hexagonal SnTe [P6₃/mmc]
functional: HSE
computed band gap with spin-orbit coupling: 0.00 eV
measured: SnTe (rock salt, Fm-3m): band gap 0.18 eV

CaPtIn2 [Cmcm]
functional: r²SCAN
remark: metallic, and in good metals electrons carry most of the heat
electronic thermal conductivity by Wiedemann Franz at 300 K: 50 W/(m K)
bulk over shear modulus: 2.26
longitudinal sound speed: 3.75 km/s
transverse sound speed: 1.98 km/s
mean sound speed: 2.21 km/s
Debye temperature: 232 K
minimum lattice thermal conductivity: 0.53 W/(m K)

BaCo2Cl6 [C2/c]
functional: r2SCAN+U+rVV10
energy above hull: 94 meV/atom
density: 3.15 g/cm³

trigonal La₂Pd₆Ga [P3̄m1]
functional: r²SCAN
bulk modulus: 117 GPa

tetragonal Co₄AgGa₅ [P4/mmm]
functional: r²SCAN
elastic constant (C11): 224 GPa
elastic constant (C12): 118 GPa
elastic constant (C13): 112 GPa
elastic constant (C33): 197 GPa
elastic constant (C44): 53.9 GPa
elastic constant (C66): 94.0 GPa

monoclinic Li₅ReO₆ [C2/m], substitutional W on the Re site
functional: r2SCAN with HSE06 band edges
emission width at 300 K (electron capture at charge 0): 0.72 eV

rhombohedral BaPbF₆ [R3̄]
functional: r²SCAN
remark: doubtful: two programs disagree under PBEsol
hole mass (harmonic mean over directions): 3.418 m_e
Poisson's ratio (Hill average): 0.267

Sr2YCu3O6 [P4/mmm]
functional: r2SCAN+U
nearest neighbours (Cu–O): 1.81 Å
nearest neighbours (Y–O): 2.39 Å
nearest neighbours (Sr–O): 2.73 Å

triclinic Fe₂InSnO₆ [P1]
functional: r2SCAN+U
gap slope with pressure: 12.5 meV/GPa
computed gap slope with log volume: -2.27 eV
computed least direct gap slope with log volume: -2.94 eV
log moment slope with log volume: 0.14
hydrostatic bulk modulus: 182 GPa

Be2Zn2STe3 [Pmm2]
functional: HSE
lowest optical phonon at the zone centre (negative if imaginary): 50.85 cm⁻¹

tetragonal La₃AgAu₂ [P4/mmm]
functional: r²SCAN
resistivity times mean free path along worst axis: 14.2 ×10⁻¹⁶ Ω m²

Sn4Te3Se [P2/c]
functional: r2SCAN+rVV10
states at the Fermi level: 0.004 per eV per atom

monoclinic CuAuO₂ [C2/m]
functional: HSE
sizes of the largest moments within atomic spheres (Cu): 0.38 μB

body-centered cubic Ta
functional: optB88-vdW
elastic constant C33: 262 GPa
elastic constant C44: 64.8 GPa
elastic constant C66: 64.8 GPa
measured: C44 82.6 GPa (cubic, single crystal, 298 K)

VPd5Pt4 [C2/m]
functional: r²SCAN
mean Bader charge (V): 1.30 e
mean Bader charge (Pd): -0.03 e
mean Bader charge (Pt): -0.28 e

Bi3SnO7 [C2221]
functional: r²SCAN
density: 8.85 g/cm³

baddeleyite-type HfO₂, complex formed by substitutional N on the O site and substitutional C on the O site
functional: PBE0
remark: the host may rearrange around C_O–N_O(+5); the host may rearrange around C_O(+6); C_O(+6) may not be converged; a level of C_O–N_O may be missing
binding energy (positive if they attract) (C_O(+6) + N_O(-1) → C_O–N_O(+5)): 3.23 eV

monoclinic Cs₂Y₂US₆ [C2/m]
functional: r2SCAN+rVV10
mean electron mass: 30.00 electron masses

Pt8Al [I4/mmm]
functional: MEAM (force field)
volume: 14.8 Å³ per atom

triclinic V₂Te₃ [P1̄]
functional: r²SCAN
elastic constant (C45): -2.0 GPa
elastic constant (C56): 1.1 GPa

monoclinic HfTiPd₂ [P2₁/m]
functional: r²SCAN
log moment slope with log volume: 1.67

rhombohedral Ni₃Au₂Sn₂ [R3̄m]
functional: r²SCAN
states at the Fermi level: 0.45 per eV per atom

monoclinic TlGaI₄ [P2₁/c]
functional: HSE
computed band gap: 3.42 eV

RbLaMo2O8 [P4/nnc], at 600 K
functional: r²SCAN
cubic forces at classical thermal displacements percent of harmonic: 21
four phonon percent of heat carrying phonons scattering: 16
tunnelling percent of conductivity: 38

CeMgInBr6 [P-31c]
functional: r2SCAN+U
nearest neighbours (Mg–Br): 2.70 Å
nearest neighbours (Ce–Br): 2.93 Å
nearest neighbours (In–Br): 3.30 Å

rhombohedral K₄CdBr₆ [R3̄c]
functional: r2SCAN+rVV10
electrons per atom (filled shells, K 3p): 6.0
band centre from the valence band top (filled shells, K 3p): -11.88 eV
electrons per atom (filled shells, Cd 4d): 10
band centre from the valence band top (filled shells, Cd 4d): -6.88 eV
electrons per atom (filled shells, Br 4p): 5.7
band centre from the valence band top (filled shells, Br 4p): -0.99 eV

monoclinic LaRhZn [C2/m]
functional: r²SCAN
states at the Fermi level: 0.57 per eV per atom

rhombohedral PdCoO₂ (011̄2) deposited on cubic ErNiSb (110)
functional: r2SCAN+rVV10 with HSE06 band edges
remark: this method failed a lab check: a barrier's change between two metals on one substrate; 4f levels left out
electron barrier: 0.355 eV
hole barrier: 0.0421 eV

hexagonal Ca₃Au₅ [P6̄2m]
functional: r²SCAN
states at the Fermi level per eV per atom of its element (Ca 3d): 0.27
states at the Fermi level per eV per atom of its element (Au 5d): 0.043

orthorhombic Na₂PdO₂ [Immm], missing Na atom, at the allowed chemical potentials that minimize its formation energy
functional: r2SCAN with HSE06 band edges
remark: further charges may be stable
formation energy with Fermi level in mid gap: 0.40 eV

monoclinic AgInMoO₅ [C2/c]
functional: r²SCAN
hole mass (along b): 4.6 m_e
hole mass (at 7° from the normal to the bc plane): 5.5 m_e
hole mass (at 7° from c): 13 m_e

cubic Fe₇Pt [Im3̄m]
functional: r²SCAN
bulk modulus: 196 GPa